{"formula": "KPb3SbTe5", "sg": "C2/m", "xc": "r²SCAN+rVV10", "ρ_calc [g/cm^3]": 6.81, "E_hull (compound itself excluded from the hull) [meV per atom]": 11, "crystal binding energy relative to isolated atoms [eV per atom]": 3.08}
{"formula": "orthorhombic In4Pt2Y5", "sg": "Pbam, no. 55", "xc": "PBEsol, fully quasi-harmonic", "direction-averaged CLTE (PBEsol, full QHA, T = 300 K) [ppm/°C]": 12.7}
{"formula": "delta-HAlO2", "sg": "Pmn21, no. 31", "xc": "DFT-PBE", "low-frequency dielectric constant": 10.3}
{"formula": "rhombohedral LaLiCs2Br6", "sg": "R-3m, no. 166", "xc": "r²SCAN+rVV10", "theoretical minimum direct energy gap [eV]": 4.43}
{"formula": "cubic ordered Cs0.5Rb0.5CaF3", "sg": "Fm-3m, no. 225", "xc": "hybrid DFT (HSE06)", "theoretical minimum direct energy gap [eV]": 9.03}
{"formula": "fluorite-type UN2", "xc": "DFT (r2SCAN)", "atomic volume [Å3/atom]": 12.2, "lab value": "volume 12.40 Å³/atom (diffraction)"}
{"formula": "hexagonal SrNaAs", "sg": "P-62m, no. 189", "xc": "DFT-PBEsol", "lowest zone-center optical phonon frequency (negative if imaginary) [1/cm]": 88.21, "orientation-averaged phonon thermal conductivity at room temperature [W/(m·K)]": 2.376, "κ_L perpendicular to c at room temperature [W/(m·K)]": 2.163, "c-axis component of the lattice thermal conductivity tensor at room temperature [W/(m·K)]": 2.802, "mean phonon thermal conductivity κ_ph at room temperature, excluding phonon-isotope scattering [W/(m·K)]": 2.380}
{"formula": "rock-salt SrTe", "case": "biaxially strained by -0.8% in the (001) plane", "xc": "DFT-PBEsol", "ρ_calc [g/cm^3]": 5.010, "average nearest-neighbour interatomic distance [Å]": 3.281, "shortest Te nearest-neighbour distance [Å]": 3.281, "longest Te bond length in the first coordination shell [Å]": 3.314, "strain perpendicular to the (001) plane [%]": 0.193, "lab value": "unstrained SrTe (rock-salt, Fm-3m): density 4.83 g/cm³"}
{"formula": "cubic MgPt", "sg": "P213, no. 198", "xc": "DFT (LDA)", "atomic volume [Å3/atom]": 15.4}
{"formula": "tetragonal Cu3BrCl2", "sg": "I-4m2, no. 119", "xc": "r²SCAN+rVV10", "formation enthalpy [eV per atom]": -0.48}
{"formula": "GaSi2N2", "sg": "P-3m1", "xc": "DFT-PBEsol", "magnetic moment per atom [μB per atom]": 0.00}
{"formula": "triclinic VLi2TeO6", "sg": "P1, no. 1", "xc": "r²SCAN+U", "maximum on-site magnetic moment [μB]": 0.76, "μ_0M [T]": 0.00, "energy of the lowest non-ferromagnetic order relative to the ferromagnetic state [meV per magnetic atom]": -2}
{"formula": "orthorhombic AgLiO2", "sg": "Pnma, no. 62", "xc": "r²SCAN+rVV10", "ρ_calc [g/cm^3]": 5.46, "E_hull (compound itself excluded from the hull) [meV per atom]": 81, "crystal binding energy relative to isolated atoms [eV per atom]": 3.47}
{"formula": "tetragonal Os4SrCsP4", "sg": "P4/mmm, no. 123", "xc": "PET-OMAD, Reuss's bound at 300 K (on a structure that the potential relaxed and DFT didn't)", "MLIP-predicted bulk modulus (Reuss average) at room temperature [GPa]": 52}
{"formula": "vacancy-ordered double perovskite Cs2TeBr6", "sg": "Fm-3m, no. 225", "case": "start: r²SCAN", "xc": "GW (G0W0@r²SCAN)", "theoretical band gap [eV]": 3.35, "lab value": "optical gap 2.2 eV (optical)"}
{"formula": "Y2Pt", "sg": "Pnma", "case": "no spin", "xc": "DFT (r2SCAN)", "G-modulus [GPa]": 24, "Young's modulus E [GPa]": 66}
{"formula": "MgOs2Si2", "sg": "I4/mmm", "xc": "DFT (r2SCAN)", "ρ_calc [g/cm^3]": 9.64, "crystal binding energy relative to isolated atoms [eV per atom]": 5.78, "total density of states (TDOS) at E_F [per eV per atom]": 0.272}
{"formula": "rhombohedral Ca2NI", "sg": "R-3m, no. 166", "xc": "diffusion Monte Carlo on cohesion (with LDA's fixed nodes, against r²SCAN+rVV10)", "cohesive energy correction ΔE_coh from diffusion quantum Monte Carlo [eV per atom]": -0.29}
{"formula": "Mo2SSe3", "sg": "P-3m1", "case": "P-3m1 order with 5% unlike pairs", "xc": "PET-OMAD-S+D3(BJ) (machine-learned potential)", "total energy with respect to the P3m1-ordered phase [meV per atom]": 2.702}
{"formula": "stannite-type CuMn2InSe4", "sg": "I-42m", "xc": "hybrid DFT (HSE06)", "theoretical band gap [eV]": 1.90}
{"formula": "CuPt", "sg": "P-6m2", "xc": "DFT (r2SCAN)", "remark": "without LO-TO splitting", "top zone-centre optical mode [1/cm]": 235}
{"formula": "rhombohedral SnCdGe2Te2", "sg": "R3m, no. 160", "case": "freestanding sheet, 1-layer slab", "xc": "PBE+D3(BJ)", "cleaving energy [J/m^2]": 0.65}
{"formula": "orthorhombic FeCsOSe", "sg": "Ima2, no. 46", "xc": "DFT (r2SCAN)", "ρ_calc [g/cm^3]": 4.76, "E_hull (compound itself excluded from the hull) [meV per atom]": -10, "crystal binding energy relative to isolated atoms [eV per atom]": 4.07}
{"formula": "tetragonal TaTiB2", "sg": "P4/mmm, no. 123", "xc": "MACE-MPA-0 (machine-learned potential)", "remark": "without LO-TO splitting", "top zone-centre optical mode [1/cm]": 566}